Computed values

r²SCAN predicts that cubic Fe₁₅Ir intermetallic (Pm3̄m, no. 221) has an average on-site force constant of Fe of 168 N/m and an average on-site force constant of Ir of 261 N/m.
r²SCAN gives tetragonal YPd₅Ga intermetallic (P4/mmm, no. 123) a mean atomic volume of 17 A^3/atom.
PBEsol predicts that Ti3Mo2Zn (P4/mmm) (remark: doubtful: the average over energy may be far from the value at the Fermi level itself, and can even change the other way) has a density of states within about 0.2 eV of the Fermi energy of 1.165 states/eV per atom.
r²SCAN predicts that rhombohedral Hf₂WAl₃ intermetallic (R3̄m, no. 166) (+3% [0001] uniaxial strain) (remark: without LO-TO splitting) has a highest Γ-point phonon frequency of 501 cm-1.
HSE06 predicts that a cubic Zn₄P₆ON₁₂(110) slab (I4̄3m, no. 217) (a half layer of P termination above 2 N, Zn and P₂N₃, from the bulk band edges) has a surface electron affinity of 3.2 eV.
r²SCAN predicts that orthorhombic Ba₂PdGa₅ intermetallic (Cmcm, no. 63) has a palladium electric field gradient (V_zz) of 15.6 ×10²¹ V/m², an EFG asymmetry parameter η at the Pd site of 0.20, a Pd quadrupolar coupling magnitude of 249 MHz and a max. NQR freq. (Pd) of 74.1 MHz.
r²SCAN gives HfIrRh2 (P4/mmm) an intrinsic resistivity at 300 K of 10 μΩ cm.
LDA gives trigonal SnZrS₂Te₂ (P3m1, no. 156) (-0.75% [112̄0] uniaxial strain) a computed E_g of 0.0 eV.
r²SCAN predicts that monoclinic calcium ytterbium oxide Ca₅YbO₆ (C2/m, no. 12) has an α_s (opaque sample) of 89 %, a luminous transmittance of a 10 nm thick film of 90 %, a width of the hyperbolic frequency range of 0.00 eV and an absorptive part ε_2 of the interband dielectric function averaged from 800 to 2500 nm of 2.4.
r2SCAN+rVV10 predicts that orthorhombic Rb₂AuBi intermetallic (Cmcm, no. 63) has a mean atomic volume of 38 A^3/atom.
band alignment (HSE06, as a correction to r2SCAN+rVV10) predicts that an orthorhombic neodymium(III) sulfide(013) slab (Pnma, no. 62) (remark: about 1.6 eV less on a face of like energy) has a limiting overpotential available for splitting neutral water on the most stable crystal face at the HSE06 level of -0.09 eV.
r2SCAN+rVV10 shifted to the HSE06 gap predicts that orthorhombic lithium strontium protactinium chloride Li₂SrPaCl₈ (Cmmm, no. 65) has a photon energy at which the direct absorption coefficient reaches 1 μm⁻¹ of 4.53 eV, a computed offset of the absorption onset above the band gap of 1.26 eV, a photon energy at which the direct absorption coefficient reaches 10 μm⁻¹ of 6.45 eV, a direct absorption coefficient at 589 nm of 0.00 per μm and a limiting efficiency of a 0.5-micrometre-thick solar cell based on the direct absorption spectrum of 0.1 %.
Experiment gives SrSi2 (I41/amd) a formation enthalpy of -120.9 kJ/mol (298 K, Knudsen effusion mass spectrometry and weight loss). r²SCAN predicts that alpha-ThSi2-type strontium disilicide has a ΔH_f of -0.4 eV/atom.
r2SCAN with HSE06 band edges predicts that N incorporated on the O sublattice in orthorhombic yttrium oxytungstate (P2₁2₁2₁, no. 19) (4a position with (x, y, z) = (0.18, 0.64, 0.82)) (remark: further charges may be stable) has an unpaired-spin count for q = +3 of 2, an unpaired-spin count for q = +2 of 1, an unpaired-spin count for q = +1 of 0.00, an unpaired-spin count for q = 0 of 1 and an unpaired-spin count for q = -1 of 0.00.
r2SCAN+rVV10 predicts that Rb2MnS2 (Ibam) (at 300 K) has a lattice thermal conductivity (κ_l) along [100] of 1.2 W m⁻¹ K⁻¹, a b-axis lattice thermal conductivity of 0.79 W m⁻¹ K⁻¹ and a lattice thermal conductivity along [001] of 2.3 W m⁻¹ K⁻¹.
r2SCAN+rVV10 predicts that orthorhombic C₅H₃ClCuN₂O₂ (Pbcm, no. 57) has an in-plane conduction-band effective mass of 3.3 m0, an electron density-of-states effective mass of 6.4 m0, a N_C (300 K) of 4.1e+20 per cm³, an energy difference from the first conduction band to the next with the same spin of 0.00 eV, an effective mass (holes) of 2.8 m0 and an in-plane hole mass of 1.9 m0.